Simulation summary

At the HSE level, trigonal Y7Ir16SbO48 (space group P-31m) shows a theoretical Eg of 0.57 eV. At the HSE level, triclinic C12H22CoO6 (space group P-1) shows a theoretical Eg of 3.75 eV. According to HSE, rhombohedral Ga4Al2N3AsP2 (space group R3) (under biaxial strain of +1.6% in the (0001) plane) has a theoretical Eg of 0.00 eV. At the BEEF-vdW level, Ta2O5 (space group Cmmm) (started as Cmmm) shows a theoretical Eg of 2.26 eV. Experimentally, Ta2O5 (phase not stated) has a band gap of 3.9 eV. At the GW (G0W0 from r²SCAN) level, triclinic C2H18HgN2O12S2 (space group P-1) (under an applied pressure of 1 GPa) shows a theoretical Eg of 6.57 eV. At the GW (G0W0 from PBE) level, monoclinic Sn2SSe3 (space group Cm) shows a theoretical Eg of 1.44 eV. According to GGA-PBEsol, tetragonal ZnLi3 (space group I4/mmm) has a theoretical Eg of 0.00 eV. At the HSE level, m-lanthanum vanadate (using the r²SCAN-relaxed structure) shows a theoretical Eg of 5.15 eV. Experiment gives LaVO4 (P21/c) an optical gap of 3.4 eV (roughly, from a Tauc plot that assumes an indirect gap, at room temperature, by diffuse reflectance, on a polycrystal). At the HSE level, hexagonal WCu3 (space group P63/mmc) (lattice parameters set to WIr3 values) shows a theoretical Eg of 0.00 eV. At the r²SCAN+rVV10 level, C23H27N3O3S (space group P1) shows a theoretical Eg of 1.55 eV. At the DD-r²SCANH level, orthorhombic C2H6Br5SeTa (space group Cmc21) (under biaxial strain of +0.8% in the (100) plane) shows a theoretical Eg of 4.04 eV. According to r²SCAN+rVV10, monoclinic CsGaTe2 (space group C2/c) has a theoretical Eg of 1.82 eV. According to HSE, a chemically disordered alloy of In0.25Ga0.75Se (space group R3m) has a theoretical Eg of 1.62 eV. At the HSE level, RbLiZrSe3 (space group P21/m) shows a theoretical Eg of 1.78 eV. According to evGW0@r²SCAN, tetragonal MgCdS2 (space group I-42d) has a theoretical Eg of 3.88 eV. According to HSEsol, monoclinic Pb7MnGa16Te16Se16 (space group C2) has a theoretical Eg of 1.87 eV. According to r²SCAN, tetragonal Ga5AlSn (space group P4/mmm) has a theoretical Eg of 0.00 eV. According to r²SCAN+U, CrAsO4 (space group Pnma) has a theoretical Eg of 2.35 eV. At the r²SCAN+rVV10 level, rhombohedral NaPbIn2Br6 (space group R3) shows a theoretical Eg of 0.14 eV. According to r²SCAN+U+rVV10, monoclinic Fe2OBr3 (space group C2/m) has a theoretical Eg of 1.19 eV. According to HSE, TaNi5 (space group Cmmm) (-0.75% biaxial strain in the (001) plane) has a theoretical Eg of 0.00 eV. At the HSE06+D3 level, triclinic C52H32N6 (space group P-1) (under an applied pressure of 1.5 GPa) shows a theoretical Eg of 2.30 eV. According to r²SCAN, GaAlSb2 (space group Pmm2) has a theoretical Eg of 0.92 eV. According to r²SCAN, Y4Sn2C (space group I4/mmm) has a theoretical Eg of 0.00 eV. At the HSE level, rhombohedral Nb3N2 (space group R-3c) shows a theoretical Eg of 0.00 eV. According to PBEsol0, C8H7ClO2Ru (space group P-1) (at 2 GPa) has a theoretical Eg of 4.69 eV. At the r²SCAN level, tetragonal La3In2 (space group P4/mbm) shows a theoretical Eg of 0.00 eV. According to HSE, orthorhombic BaAg2SiSe2S2 (space group Fmm2) has a theoretical Eg of 1.60 eV. At the r²SCAN+rVV10 level, FeIn2TeSe3 (space group P1) shows a theoretical Eg of 0.55 eV. According to GGA-PBEsol, an orthorhombic NiSbAs(100) slab (space group Pmn21) (t_film = 9.3 Å) has a theoretical Eg of 0.00 eV. According to MS-PBEl, cubic Ni3PdCd8 (space group Pm-3m) has a theoretical Eg of 0.00 eV. At the GW (G0W0 from PBEsol) level, monoclinic Ga2S2Te (space group Cc) (+3% uniaxial deformation along [100], cell otherwise fixed) shows a theoretical Eg of 2.75 eV.